Ni2TiAl (L2_1 (Heusler), Fm-3m, Z = 4) by measurement -> cell volume V 200.2 Å³
C9H8N2O (P21, 40 atoms per cell, 130 K, diffraction) by measurement -> cell volume V 366.6 Å³
UAs (NaCl type, Fm-3m, Z = 4) by measurement -> cell volume V 193 Å³
GaSe (R3m, hexagonal axes, 12 atoms per cell) by measurement -> cell volume V 292.1 Å³
Lu2CdS4 (Fd-3m, Z = 8, diffraction) by measurement -> cell volume V 1311 Å³
ThSiO4 (thorite, I41/amd, Z = 4) by measurement -> cell volume V 320.4 Å³
Pb2SO4F2 (C2/c, 36 atoms per cell, diffraction) by measurement -> cell volume V 523.1 Å³
CaGa2 (AlB2 type, P6/mmm, Z = 1) by measurement -> cell volume V 69.97 Å³